Crystal & Space group & Case & Method & Remark & Result & experimental value \\
\hline
Sn$_3$TeSe$_5$ & R3 & - & HSE06 & - & computed minimum direct band gap 1.154 eV & - \\
TaNb2MoP4 & P3m1 & on the lattice of TaW2MoP4 & r2SCAN & - & density of states within about 0.2 eV of the Fermi energy 0.300 states/eV per atom & - \\
Ir$_3$Mg$_{13}$ & R-3c & - & r2SCAN & - & V/N 19 Å³ per atom & volume 19.68 Å³/atom (diffraction) \\
Ba3Ru2O9 & R-3c & - & r2SCAN & - & ρ 6.26 g/cm3; decomposition energy (negative if stable) -18 meV/atom; energy of cohesion 5.20 eV per atom & - \\
NiMoSi$_2$ & Cm & - & MACE-MPA-0 (machine-learned potential) & - & wavenumber of the lowest-lying optical phonon at the Brillouin zone centre (negative if imaginary) 129.0 cm⁻¹ & - \\
Be$_4$KAs$_3$ & P4/mmm & - & r2SCAN & - & direction-averaged hole mass m$_h$ (harmonic mean) 0.285 mₑ & - \\
InNbO$_4$ (010) deposited on BaI$_2$ (101) & - & - & r2SCAN+rVV10 & - & work of separation 0.68 J/m²; minimum atom–atom distance between film and substrate 2.61 Å & - \\
C$_8$H$_5$BrN$_2$S & P-1 & - & r2SCAN+rVV10 & - & 2p-projected electron count per C site in the occupied bands 2.7; occupied C 2p band centre relative to the VBM -5.11 eV; 1s-projected electron count per H site in the occupied bands 0.7; occupied H 1s band centre relative to the VBM -6.09 eV; 2p-projected electron count per N site in the occupied bands 3.5; occupied N 2p band centre relative to the VBM -3.61 eV & - \\
Co8Pt3 & C2/m & (100) surface, 11.7 Å film & r2SCAN & - & density of states within about 0.2 eV of the Fermi energy 0.784 states/eV per atom; spin polarization near the Fermi level -68.96 %; largest atomic spin magnetic moment 2.179 Bohr magnetons & - \\
Sr2Ca2Sb2O & I4/mmm & - & HSE06 & - & computed band gap 1.4 eV & - \\
PtTa$_2$S$_6$ & C2/m & - & r2SCAN+rVV10 & - & V/N 19 Å³ per atom & - \\
TiCa$_4$O$_2$S$_4$ & I4/mmm & NSP calculation & r2SCAN & - & formation energy from the elements -2.6 eV per atom & - \\
Zr$_2$Sc$_3$MgN$_6$ & C2/m & - & r2SCAN & - & maximum ρλ over the transport axes 35.0 ×10⁻¹⁶ Ω m² & - \\
PtNi$_3$Ce$_2$Si$_4$ & P-4m2 & - & HSE06 & - & computed band gap 0.0 eV & - \\
niobium titanium phosphate (TiNb(PO$_4$)$_3$) & R3c & - & r2SCAN & - & energy separation between the two highest valence bands 0.02 eV & - \\
ThSi2-type YSi2 & I41/amd & - & r2SCAN & - & compressive thermal stress along a per unit temperature rise in a fixed cell at 300 K 4.7 MPa/K; compressive thermal stress along b per unit temperature rise in a fixed cell at 300 K 4.7 MPa/K; thermal pressure slope ∂P$_{th}$/∂T along c at 300 K 2.6 MPa/K & - \\
CaHfB$_2$O$_6$ & R-3 & - & r2SCAN & - & mean Bader effective charge Q$_B$ of Ca 1.67 e; mean Bader effective charge Q$_B$ of Hf 2.80 e; mean Bader effective charge Q$_B$ of B 2.42 e; mean Bader effective charge Q$_B$ of O -1.55 e & - \\
ordered Rb$_{1.5}$K$_{1.5}$Bi & P3m1 & - & r2SCAN+rVV10 shifted to the HSE06 gap & - & computed absorption onset energy minus bandgap 0.19 eV; absorption threshold for vertical transitions at α = 10 μm⁻¹ 1.65 eV; absorption coefficient at 589 nm from direct transitions 28 per μm; η$_{max}$ of an ideal 0.5 μm thick solar cell (direct transitions only) 6.7 % & - \\
CoRu$_2$ & P-3m1 & - & PBEsol & - & density of states within about 0.2 eV of the Fermi energy 1.354 states/eV per atom; mean Fermi speed 3.942 10⁵ m/s; spin polarization near the Fermi level -0.18 %; largest atomic spin magnetic moment 0.885 Bohr magnetons & - \\
InRh$_2$Y$_2$ & C2/m & scandium at the yttrium position, 1-in-12 replacement & HSE06 & - & density of states within about 0.4 eV of the Fermi energy 0.480 states/eV per atom & - \\
Y2GaC & R-3m & - & PET-OMat-S (machine-learned potential) & - & formation energy from the elements -0.4 eV per atom & - \\
Cs2HgSe2 & Pbam & electrons & r2SCAN+SOC & - & Seebeck coefficient at 300 K and a carrier concentration of 1e+18 cm⁻³ -424 μV K⁻¹; Seebeck coefficient at 300 K and a carrier concentration of 1e+19 cm⁻³ -232 μV K⁻¹; Seebeck coefficient at 300 K and a carrier concentration of 1e+20 cm⁻³ -83 μV K⁻¹; Seebeck coefficient at 300 K and a carrier concentration of 1e+21 cm⁻³ -48 μV K⁻¹ & - \\
barium cobalt orthosilicate (BaCoSiO$_4$) & P6$_3$ & - & r2SCAN+U & - & C$_{11}$ 124 GPa; C$_{12}$ 69.5 GPa; C$_{13}$ 47.7 GPa; C$_{33}$ 115 GPa; C$_{44}$ 38.7 GPa & - \\
Au2TeS & Cm & - & strained cells' stresses (r2SCAN) & - & longitudinal elastic stiffness given to AMSET 35 GPa & - \\
ordered Mg$_{0.25}$Hg$_{0.75}$Se & P-43m & magnesium antisite on the mercury site, growth conditions most conducive to defect formation & r2SCAN+rVV10 with HSE06 band edges & - & defect formation energy at the valence band maximum (q = +2) 0.71 eV; defect formation energy at the valence band maximum (q = 0) -0.01 eV & - \\
beta-vanadyl sulfate & - & at a temperature of 300 K & r2SCAN+U & - & third-order anharmonic force in classically sampled thermal configurations as a percent of the harmonic force 13 & - \\
cubic cesium potassium antimonide & - & - & r2SCAN+rVV10 and r2SCAN & - & Fröhlich α (holes) 3.78; hole polaron binding energy 50 meV; h⁺ polaron eff. mass 4.4 mₑ; mean LO phonon frequency ω$_{LO}$ 13 meV & - \\
La$_2$Zn & Cmcm & - & HSEsol & - & density of states within about 0.2 eV of the Fermi energy 0.899 states/eV per atom & - \\
PtSnHf$_2$Te$_8$ & P3m1 & - & rVV10 & - & C$_{33}$ 42.37 GPa; C$_{44}$ 10.01 GPa; VRH Poisson's ratio 0.305 & - \\
HoMoB4 & Pbam & - & r2SCAN & 4f levels left out & energy above the ground-state hull 0.0 meV/atom; ρ 8.04 g/cm3 & - \\
W7C3 & P63 & - & r2SCAN & - & shear modulus of elasticity 179 GPa; E 458 GPa & - \\
CuInSe2 & P3m1 & - & r2SCAN+rVV10 & - & 3d-projected electron count per Cu site in the occupied bands 9.8; occupied Cu 3d band centre relative to E$_F$ -2.27 eV; 5s-projected electron count per In site in the occupied bands 1.1; occupied In 5s band centre relative to E$_F$ -7.28 eV; 5p-projected electron count per In site in the occupied bands 1.6; 4p-projected electron count per Se site in the occupied bands 4.6 & - \\